Calculated properties

Calculations on Ba4Rh3ZrO12 (R-3m) with DFT-r2SCAN yield a formation energy from the elements of -2.32 eV/atom.

With DFT-r2SCAN, we obtain for Sc6WO12 (R-3) a formation energy from the elements of -3.56 eV/atom. Experimentally, Sc6WO12 (R-3) has a formation enthalpy of -6577.2 kJ/mol.

With PET-MAD-S 1.6 (machine-learned potential), we obtain for KIF (I4/mmm) a formation energy from the elements of -2.01 eV/atom.

Calculations on Zr3Os (I-42m) with DFT-r2SCAN yield a formation energy from the elements of -0.30 eV/atom.

Calculations on Y4Ga2O9 (P21/c) with r²SCAN+rVV10 yield a formation energy from the elements of -3.33 eV/atom.

Calculations on MoF5 (C2/m) with r²SCAN+D4 yield a formation energy from the elements of -2.69 eV/atom. As measured, it has a formation enthalpy of -1387 kJ/mol (alkaline hydrolysis calorimetry).

With r²SCAN+rVV10, we obtain for Ti2Ta2NbWCo2 (P-4m2) (2 + 2 superlattice) a formation energy from the elements of -0.05 eV/atom.

Calculations on YFeSbO6 (P312) with r²SCAN+U yield a formation energy from the elements of -2.21 eV/atom.

Calculations on ZrMo2N4 (Pbcn) with DFT-r2SCAN yield a formation energy from the elements of -1.13 eV/atom.

With DFT-HSE06, we obtain for Au3Ag4 (Immm) a formation energy from the elements of -0.06 eV/atom.

Calculations on Au2SbI (P3) with r²SCAN+rVV10 yield a formation energy from the elements of -0.06 eV/atom.

With r²SCAN+U, we obtain for MgNiSnO4 (Imma) a formation energy from the elements of -2.06 eV/atom.

Calculations on Cu2CdGeTeS3 (Cm) with DFT-r2SCAN yield a formation energy from the elements of -0.42 eV/atom.

With DFT-HSE06, we obtain for BaPtWO6 (P312) a formation energy from the elements of -1.86 eV/atom.

Calculations on YVSn (P4/nmm) with DFT-r2SCAN yield a formation energy from the elements of -0.46 eV/atom.

Calculations on Sc2Se3 (P-31c) with DFT-r2SCAN yield a formation energy from the elements of -1.95 eV/atom.

Calculations on NdSe2 (P2_1/c) with r²SCAN+rVV10 yield a formation energy from the elements of -1.92 eV/atom.

Calculations on RbInAsH (P3m1) with PET-OMat-S (machine-learned potential) yield a formation energy from the elements of -0.32 eV/atom.

Calculations on BaPd3Si2 (P6/mmm) with DFT-r2SCAN yield a formation energy from the elements of -0.67 eV/atom.

With WC, we obtain for O3-NaCoO2 (R-3m) (remark: doubtful: it includes the strain energy of another functional's geometry) a formation energy from the elements of -1.36 eV/atom.

With DFT-r2SCAN, we obtain for Sr3MgSb2O9 (P-3m1) a formation energy from the elements of -2.54 eV/atom.

Calculations on TiAsO3 (C2/c) with r²SCAN+U+rVV10 yield a formation energy from the elements of -2.23 eV/atom.

Calculations on TaMn2B (Cmcm) with MACE-MPA-0 (machine-learned potential) yield a formation energy from the elements of -0.48 eV/atom.

With PET-OMat-S (machine-learned potential), we obtain for Na2TlBiI6 (R3) a formation energy from the elements of -0.95 eV/atom.

Calculations on Ag2ZrTeO6 (R-3) with r²SCAN+rVV10 yield a formation energy from the elements of -1.65 eV/atom.

With PBE+D3, we obtain for RbClO3 (R3m) a formation energy from the elements of -0.82 eV/atom. When it is measured, the formation enthalpy is -93.8 kcal/mol (298 K).

With DFT (LDA), we obtain for SrCuNiP2 (I-4m2) (remark: doubtful: it includes the strain energy of another functional's geometry) a formation energy from the elements of -0.76 eV/atom.

With DFT-r2SCAN, we obtain for CaZnSiO4·H2O (Cc) a formation energy from the elements of -2.29 eV/atom.

Calculations on MgV4GaC2 (P-6m2) with DFT-r2SCAN yield a formation energy from the elements of -0.47 eV/atom.

With r²SCAN+rVV10, we obtain for ThPuBr6 (R-3) a formation energy from the elements of -1.86 eV/atom.

Calculations on Sc5RuPd4 (P4/mmm) with DFT-r2SCAN yield a formation energy from the elements of -0.90 eV/atom.

With DFT-r2SCAN, we obtain for tetragonal scheelite BiVO4 a formation energy from the elements of -2.12 eV/atom.